Calculated properties

| Formula | Space group | Case | Method | Result | measured |
|---|---|---|---|---|---|
| triclinic BiSbSe₄ | P1̄, No. 2 | - | MS-PBEl | calculated electronic band gap 0.72 eV | - |
| BaPbTa2O6 | Cmmm | S substituting for O (6-fold site), 1 in 18 | r²SCAN | ΔE_sub 4.02 eV | - |
| tetragonal CaAgCuSi₂ | I4̄m2, No. 119 | P = 4.5 GPa | PET-MAD-S 1.6 (machine-learned potential) | minimum optical phonon frequency ω_min at the Γ point (imaginary modes negative) 112.6 cm-1 | - |
| tetragonal La₂RuIr₃Si₄ | P4̄m2, No. 115 | - | r²SCAN | EFG V_zz (La) 3.17 ×10²¹ V/m²; (V_xx − V_yy)/V_zz at the La site 0.49; magnitude of the La quadrupole coupling constant 15.8 MHz; highest zero-field quadrupole resonance frequency of the La nuclei 3.30 MHz; EFG V_zz (Ru) 8.87 ×10²¹ V/m²; (V_xx − V_yy)/V_zz at the Ru site 0.00 | - |
| monoclinic Mn₃ICl₇ | Cm, No. 8 | - | r²SCAN+U+rVV10 | DOS at E_F with SOC 0.18 per eV per atom | - |
| rhombohedral Pb₄CrSb₃O₁₃ | R3m, No. 160 | - | r²SCAN+U | magnetic moment 0.00 μB/atom | - |
| tetragonal La₂Pd₄AuZn₃ | P4̄m2, No. 115 | - | r²SCAN | real part of the relative permittivity at 633 nm -7.0; imaginary dielectric function ε_2(633 nm) 12 | - |
| orthorhombic AgGa₄ | Cmcm, No. 63 | - | r²SCAN | resistivity–mean free path product along the worst axis 17.9 ×10⁻¹⁶ Ω m² | - |
| rhombohedral AuGaO₂ | R3̄m, No. 166 | - | r²SCAN | mean Bader charge on gold atoms 0.44 e; mean Bader charge on gallium atoms 1.99 e; mean Bader charge on oxygen atoms -1.22 e | - |
| TiAl3-type TaPd₃ | - | under biaxial strain of +1% in the (110) plane | SevenNet-l3i5 (machine-learned potential) | cell volume per atom 15.8 Å^3/atom | unstrained TaPd3 (I4/mmm): volume = 15.01 Å³/atom (diffraction) |
| tilasite (CaMg(AsO₄)F) | - | nitrogen-for-oxygen substitution, 8f site at (0.11, 0.22, 0.62), most favorable growth conditions for the defect | r²SCAN with HSE06 band edges | midgap formation energy 3.35 eV | - |
| TlSe-type thallium indium telluride | - | - | G0W0 with spin-orbit coupling | calculated electronic band gap 1.10 eV | band gap = 0.86 eV (indirect) |
| hexagonal Ca₃PtAl₃Sn₂ | P6̄2m, No. 189 | - | GGA-PBEsol | second-order elastic constant C44 62.46 GPa; Poisson's ratio (Voigt–Reuss–Hill average) 0.232; longitudinal sound velocity v_l (polycrystalline) 4.827 km s⁻¹; S-wave velocity of the polycrystalline material 2.851 km s⁻¹; Debye temperature (elastic) 335.7 K | - |
| monoclinic Ti₆N₅ | C2/m, No. 12 | - | isotropic Eliashberg theory in r²SCAN | isotropic Eliashberg T_c (r2SCAN) 3.1 K | - |
| monoclinic CsGeVI₆ | C2, No. 5 | - | r²SCAN+U+rVV10 | magnitude of the Ge quadrupole coupling constant 0.692 MHz; highest zero-field quadrupole resonance frequency of the Ge nuclei 0.111 MHz; EFG V_zz (V) 6.05 ×10²¹ V/m²; (V_xx − V_yy)/V_zz at the V site 0.02; magnitude of the V quadrupole coupling constant 7.60 MHz; highest zero-field quadrupole resonance frequency of the V nuclei 1.63 MHz | - |
| rhombohedral Ir₂AuSn₄ | R3̄m, No. 166 | - | r²SCAN | number of electrons in occupied 5p states per Sn atom 2.5; centroid of the occupied Sn 5p PDOS (E_F = 0) -3.75 eV | - |